Computed values

Compound; Symmetry; System; Method; Remark; Result; experiment
CoCrTe4; P2/m; -; r2SCAN+rVV10; -; incompressibility 45 GPa; -
YAsTe3; P2_1/m; (001) slab; r2SCAN+rVV10; -; surface energy 0.14 J/m2; -
Y5V2O12; P-1; -; r2SCAN+U; -; "shear modulus μ 78 GPa; modulus of elasticity in tension 200 GPa"; -
Cd2ZnTe3; Cc; electrons; r2SCAN + SOC; -; "S (300 K, doping 1e+18 cm⁻³) -201 uV/K; S (300 K, doping 1e+19 cm⁻³) -66 uV/K"; -
YbMnSb2; P4/nmm; point defect Pb_Sb (8-fold site), 1 in 16; MS1; "doubtful; 4f moments left out"; "net spin magnetisation per cell 1.927 μ_B; largest single-site spin moment (m_max) 3.979 μ_B"; -
Y3AlN; Pm-3m; -; r²SCAN; -; "zz component of the Y electric-field-gradient tensor in its principal axis system -16.0 ×10²¹ V/m²; EFG asymmetry parameter η at the Y site 0.00; zz component of the Al electric-field-gradient tensor in its principal axis system 0.00 ×10²¹ V/m²; zz component of the N electric-field-gradient tensor in its principal axis system 0.00 ×10²¹ V/m²"; -
amorphous Ga14Ge11S75; -; -; r2SCAN+rVV10; a learned potential made the glass; density d 2.67 g/cm^3; -
ordered Sr2Ga0.5Al0.5; P4/mmm; -; r²SCAN; -; "unscreened free-carrier plasma energy ħω_p 3.24 eV; smallest principal Drude plasma energy ħω_p 1.70 eV; lowest plasmon energy ħω_pl 9.58 eV; plasmonic figure of merit −ε′/ε″ at 633 nm 0.94; solar-weighted absorptance of an optically thick sample 39 %; daylight transmission at 10 nm thickness 52 %"; -
C18H18N2O8; P-1; -; r2SCAN+rVV10; -; "carbon 2p occupation number per atom 2.6; normalized first moment of the occupied C 2p projected density of states about the VBM -4.68 eV; hydrogen 1s occupation number per atom 0.6; normalized first moment of the occupied H 1s projected density of states about the VBM -5.43 eV; oxygen 2p occupation number per atom 4.7; normalized first moment of the occupied O 2p projected density of states about the VBM -3.33 eV"; -
HfCoNiZn; F-43m; -; r²SCAN; -; "optical absorption per unit volume of a small spherical particle in water between 400 and 700 nm 17 μm²/μm³; optical absorption per unit volume of a small spherical particle in water between 700 and 1350 nm 5.5 μm²/μm³"; -
La4SbNSe2; Cmcm; -; r2SCAN+rVV10; -; D(EF) 0.56 per eV per atom; -
MgAg2TiSe4; I-4; (100) slab, 14.8 Å film; HISS; -; surface electron affinity χ 4.91 eV; -
ordered Mg0.2Cd0.8Te; I-4m2; (001) slab, half a plane of Cd termination above Te, Cd, Te, Cd, Te and Cd and, on the other side, half a plane of Cd termination above Te and Mg; r2SCAN+rVV10; -; "average surface energy of the two slab faces 0.45 J/m2; average isotropic surface stress (positive = tensile) 0.0 N/m"; -
trigonal barium silicide; P-3m1; -2.4% uniaxial strain along [0001]; rSCAN; -; "density of electronic states g(E) within roughly 0.2 eV on either side of the Fermi level 0.338 states/eV per atom; ⟨vF⟩ 5.849 10⁵ m/s"; -
InGa3Sb4; Pm; -; r²SCAN; -; "a 7.252 Å; unit-cell parameter b 4.393 Å; c-axis lattice parameter 7.628 Å"; -
InCl2Br; Cm; -; rVV10; -; ΔHf -1.22 eV/atom; -
CrI3 (chromic iodide); P-31m; -; HSE06+D3(BJ); -; "calculated largest energy gap near the Fermi level 1.771 eV; calculated energy of the lowest unoccupied state relative to the highest occupied state 1.771 eV; largest single-site spin moment (m_max) 3.268 μ_B"; "CrI3 (R-3): ordered moment 3 μB (for Cr, 4 K, neutron powder diffraction); CrI3 (phase not stated): optical gap 1.3 eV (single crystal, 1.5 K, absorption edge, in saturating magnetic field, optical absorption)"
cubic perovskite barium cerium oxide; -; -; r²SCAN; -; "energy above the convex hull 48 meV atom⁻¹; cohesive energy 6.29 eV/atom; ρ_calc 6.16 g/cm^3"; BaCeO3 (tetragonal): density 6.363 g/cm³
Pd2CuSn2; C2/m; -; r²SCAN; -; "a 7.633 Å; unit-cell parameter b 4.416 Å; c-axis lattice parameter 5.465 Å; ρ_calc 9.262 g/cm^3; mean distance to the closest neighbouring atom 2.701 Å; avg. distance from Cu to its 6 NNs 2.700 Å"; -
Tl2Y2PaSe6; C2/m; -; r2SCAN+rVV10; -; "Pa–Se nearest-neighbor distance 2.86 Å; Y–Se nearest-neighbor distance 2.87 Å; Tl–Se nearest-neighbor distance 3.29 Å"; -
Cs2Pd2PtSe4; Fmmm; +1.5% biaxial strain in the (010) plane, other dimensions held; PBEsol; without LO-TO splitting; top zone-centre optical mode 244 cm⁻¹; -
Sm2Ta2O7Cl2; C2/m; -; r²SCAN; -; "vibrational Helmholtz free energy at 50 K 59 meV atom⁻¹; vibrational Helmholtz free energy at 100 K 57 meV atom⁻¹; vibrational Helmholtz free energy at 200 K 46 meV atom⁻¹; vibrational Helmholtz free energy at 298 K 26 meV atom⁻¹; vibrational Helmholtz free energy at 600 K -70 meV atom⁻¹; vibrational Helmholtz free energy at 1000 K -255 meV atom⁻¹"; -
ZnHfN2; I4_1/amd; -; r²SCAN; -; "average Bader charge of Zn 1.13 e; average Bader charge of Hf 2.46 e; average Bader charge of N -1.79 e"; -
La3Ru7; P-6m2; -; r²SCAN; -; "ρ_calc 10.06 g/cm^3; cohesive energy 5.66 eV/atom; DOS(EF) 1.093 per eV per atom"; -
CaRhF6; P312; -; r²SCAN; -; "zz component of the F electric-field-gradient tensor in its principal axis system 16.8 ×10²¹ V/m²; EFG asymmetry parameter η at the F site 0.20"; -
monoclinic hafnium(IV) oxide; -; Ca_Hf-F_O; PBE0; "the host may rearrange around Ca_Hf–F_O(+1); the host may rearrange around Ca_Hf(0)"; binding energy (energy cost of separating the pair) for (Ca_Hf-F_O)^{+} formed from Ca_Hf^{0} + F_O^{+} 0.47 eV; -
Y2Bi2O; C2/m; -; r2SCAN+rVV10; -; "Y–O nearest-neighbor distance 2.19 Å; nearest-neighbour Bi–Bi distance 3.12 Å"; -
Ag3SbTe3; R3c; -; r2SCAN+rVV10; -; ρ_calc 6.90 g/cm^3; -
luzonite-type In0.25Ga0.75P; -; -; PBEsol; -; ΔHf -0.33 eV/atom; -
Pt3Sn; Fm-3m; -; PBEsol; doubtful: the cell is unstable against strain in DFT; "elastic stiffness constant C11 198.0 GPa; elastic stiffness constant C12 234.8 GPa; elastic stiffness constant C44 77.93 GPa"; -
Tl4V3F10; I4/mmm; -; r2SCAN+U; -; "average Bader charge of Tl 0.87 e; average Bader charge of V 1.62 e; average Bader charge of F -0.83 e"; -
CsCl-type YIn; -; -; r²SCAN; -; "ωp 3.7 eV; ⟨v_F²⟩^(1/2) 0.56 ×10⁶ m/s; density of states at the Fermi level for both spins 0.45 per eV per atom; λe-ph 0.26; electron-phonon coupling parameter for transport 0.37; phonon energy at 50% of the integrated transport EPC strength λtr 8.7 meV"; -